{"formula": "K3CrTe3", "sg": "P63/mcm", "xc": "DFT-r2SCAN", "remark": "the magnetic order is undecided", "largest atomic moment [μB]": 3.34, "magnetisation [T]": 0.13, "lead of parallel spins over the best other order [meV per magnetic atom]": 1}
{"formula": "InAl3Sb4", "sg": "No. 215", "xc": "DFT (LDA)", "energy of mixing from AlSb and InSb in the F-43m structure [meV/atom]": 4.589}
{"formula": "BiHgF5", "sg": "P3m1", "xc": "DFT-r2SCAN", "volume [Å³/atom]": 14.5}
{"formula": "trititanium aluminide", "sg": "No. 194", "xc": "DFT (LDA)", "volume [Å³/atom]": 15.6, "experiment": "volume = 16.72 Å³/atom (300 K, diffraction)"}
{"formula": "beryllium", "sg": "No. 194", "xc": "DFT-PBE", "volume [Å³/atom]": 7.9, "experiment": "volume = 8.11 Å³/atom (diffraction)"}
{"formula": "ZnMg3O4", "sg": "No. 123", "case": "ε_biax = -0.8% in the (001) plane", "xc": "DFT-PBEsol", "volume [Å³/atom]": 9.4}
{"formula": "SnBiSbTe4", "sg": "C2/m", "case": "neutral Bi vacancy, 42-atom cell", "xc": "rVV10", "calculated widest gap near the Fermi level [eV]": 0.333, "calculated gap between filled and empty levels [eV]": 0.000}
{"formula": "VTiC2", "sg": "No. 123", "case": "constrained to the TiNbC2 lattice", "xc": "DFT-PBEsol", "density of states within about 0.2 eV of the Fermi level [states/eV per atom]": 0.493, "mean Fermi velocity [10⁵ m/s]": 3.890, "Drude plasma energy (mean over directions) [eV]": 4.561, "Drude plasma energy (in the basal plane) [eV]": 4.267, "Drude plasma energy (along c) [eV]": 5.097, "resistivity times mean free path, ρλ (mean over directions) [10⁻¹⁶ Ω m²]": 10.16}
{"formula": "AsNbO4", "sg": "No. 31", "case": "uniaxial strain ε = +2.4% along [001]", "xc": "MACE-MPA-0+D3(BJ) (machine-learned potential)", "energy relative to the unstrained cell [meV/atom]": 0.612, "uniaxial stress, positive in tension [GPa]": 0.488}
{"formula": "In3Se4", "sg": "R-3m", "xc": "anisotropic Eliashberg theory in PBEsol", "superconducting temperature by anisotropic Eliashberg theory [K]": 0.4}
{"formula": "Al2VO8P", "sg": "No. 154", "xc": "r²SCAN+U", "magnetic moment [μB/atom]": 0.00}
{"formula": "TiWC", "sg": "No. 119", "xc": "DFT-r2SCAN", "bulk modulus [GPa]": 226}